Within GGA-PBEsol, CaMg2Au2 in I4/mmm, No. 139 (using the BaMg2Au2 cell parameters) is found to have a mean distance to the nearest neighbour of 2.923 Å and a mean distance from the Ca site to its 16 nearest neighbours of 3.625 Å. Within r²SCAN+rVV10, C8H6BrN in P-1, No. 2 is found to have an electrons per atom (filled shells, C 2p) of 2.7, a band centre from the valence band top (filled shells, C 2p) of -4.30 eV, an electrons per atom (filled shells, H 1s) of 0.7, a band centre from the valence band top (filled shells, H 1s) of -4.86 eV, an electrons per atom (filled shells, N 2p) of 3.5 and a band centre from the valence band top (filled shells, N 2p) of -2.94 eV. Tl3MnIn3Br8 in R-3m, No. 166 was studied in r²SCAN+U+rVV10, where its volume equals 36.7 Å³ per atom. Within r²SCAN+rVV10, Rb4Pd in Cmcm, No. 63 is found to have a bulk modulus of 4 GPa. La2AsO2 in I4/mmm, No. 139 was studied in HSE, where its lowest optical phonon at the zone centre (negative if imaginary) equals 72.68 cm⁻¹. TiV2N in P4/nmm, No. 129 was studied in GGA-PBEsol, where its lowest optical phonon at the zone centre (negative if imaginary) equals 118.8 cm⁻¹. Cu2FeI4 in I-42m, No. 121 was studied in r²SCAN+U+rVV10, where its sizes of spin moments (with spin-orbit coupling, Fe) equals 3.55 μB. NaTl3Cl6 in P21/c, No. 14 was studied in r²SCAN+rVV10, where its energy above hull equals 1 meV/atom, its cohesive energy equals 2.92 eV/atom, its density equals 5.14 g/cm³ and its formation energy with spin-orbit coupling equals -1.272 eV/atom. As measured, MgZnO2 (alloy, P63mc) has a band gap of 4.5 eV (film). MgZnO2 in Pna21 was studied in HSE, where its calculated least direct gap equals 3.92 eV. Na2Bi2PaSe6 in C2/m, No. 12 was studied in HSE, where its calculated band gap equals 2.13 eV. Experiment gives KAg2PS4 (I-42m) a band gap of 2.92 eV (powder, optical absorption edge). Within HSE, KAg2PS4 in I-42m, No. 121 is found to have a calculated band gap of 2.28 eV. Within r²SCAN+rVV10, a Mn5Si3-type Ti5Si3 (10-10)/cubic BaZrO3 (110) junction is found to have a shortest distance across of 1.97 Å and an interface dipole of 1.26 eV. Within r²SCAN, MgSnO3 in P21/m, No. 11 (-2.4% axial strain along [010] at fixed cross-section) (remark: without LO-TO splitting) is found to have a highest zone-center phonon of 741 cm⁻¹. Within r²SCAN, Ti3Mn5Al in C2/m is found to have a density of 5.71 g/cm³, a cohesive energy of 3.93 eV/atom and a states at Fermi level of 0.77 per eV per atom. Within r²SCAN, Ti4Pt2Zn5 in P2/m, No. 10 is found to have a calculated band gap with spin-orbit coupling of 0.00 eV. CuInGaO4 in R3m, No. 160 was studied in r²SCAN, where its magnetic moment equals 0.15 μB per atom. FeIr4Zn2Ge in P4/mmm, No. 123 was studied in r²SCAN, where its states at Fermi level with spin-orbit coupling equals 0.19 per eV per atom. Mn3VSb2(PO4)6 in R3, No. 146 was studied in r²SCAN+U, where its magnetisation equals 0.050 T. Within r²SCAN+rVV10, C15 RbBi2 is found to have an absorption of a small sphere in water (400 to 700 nm) of 58 μm²/μm³ and an absorption of a small sphere in water (700 to 1350 nm) of 1.2 μm²/μm³. LiMnTiO4 in C2/c, No. 15 was studied in r²SCAN+U, where its largest spin moment within a sphere equals 3.31 μB, its mean spin splitting in the top 1 eV of filled states equals 0.117 eV, its mean spin splitting in the bottom 1 eV of empty states equals 0.11 eV and its best other order less best altermagnet equals -1.4 meV per magnetic atom. BaSnS2 in P21/c, No. 14 was studied in r²SCAN+rVV10, where its hydrostatic bulk modulus equals 31.2 GPa. Within r²SCAN+U, BaFe2O(BO3)2 in R32, No. 155 is found to have an energy above hull of 61 meV/atom and a density of 3.26 g/cm³. Within an estimate of Ce³⁺'s light (r²SCAN+U ΔSCF and a learned potential's force constants, scaled to measurement), BaCa3Mg8N8 in P-3m1, No. 164 is found to have an estimated energy of Ce³⁺'s 5d-4f emission of 1.65 eV. C6H8BKN4 in Cmc21, No. 36 was studied in r²SCAN+rVV10 and r²SCAN, where its elastic constant (C11) equals 17.0 GPa, its elastic constant (C12) equals 7.3 GPa, its elastic constant (C13) equals 7.5 GPa, its elastic constant (C22) equals 18.5 GPa, its elastic constant (C23) equals 10.7 GPa and its elastic constant (C33) equals 20.4 GPa. Within r²SCAN+rVV10 with HSE06 band edges, a native Sb interstitial (Sb_i) in zinc-blende AlSb (remark: further charges may be stable) is found to have a zero phonon line (electron capture at charge 0) of 0.90 eV, a relaxation energy (electron capture at charge 0) of 0.13 eV, a mean phonon energy (electron capture at charge 0) of 31 meV, a lower bound on the Huang Rhys factor (electron capture at charge 0) of 4.2, a classical barrier to nonradiative capture (electron capture at charge 0) of 1.13 eV and an emission peak if radiative (electron capture at charge 0) of 0.77 eV. C10H8ClCuN2S in P-1, No. 2 was studied in r²SCAN+rVV10, where its electron effective mass equals 8.30 electron masses. Co4CuSe8 in F-43m, No. 216 (ε_[001] = +2.4%, uniaxial) was studied in vdW-DF3-opt1, where its density of states within about 0.4 eV of the Fermi level equals 0.545 states/eV per atom, its energy relative to the unstrained cell equals 1.733 meV/atom and its uniaxial stress, positive in tension equals 1.474 GPa. the PtAsP (210) surface in P213, No. 198 (terminated by P over P and 2 Pt) was studied in r²SCAN, where its surface energy equals 1.80 J/m². Within r²SCAN+rVV10, Zn3O2(CO3) in P63/mmc, No. 194 is found to have a calculated least direct gap of 1.72 eV. LiTl2SbO6 in R3, No. 146 was studied in r²SCAN, where its field gradient Vzz (Li) equals 0.044 ×10²¹ V/m², its field gradient's asymmetry (Li) equals 0.00, its quadrupole coupling size (Li) equals 0.043 MHz, its highest NQR line (Li) equals 0.021 MHz, its field gradient Vzz (Sb) equals 1.01 ×10²¹ V/m² and its field gradient's asymmetry (Sb) equals 0.00. Ag2AuTlTiTe4 in P-42m was studied in optB88-vdW, where its formation energy equals -0.29 eV per atom. Within HSE, monoclinic Lu4Al2O9 is found to have a calculated band gap of 5.74 eV.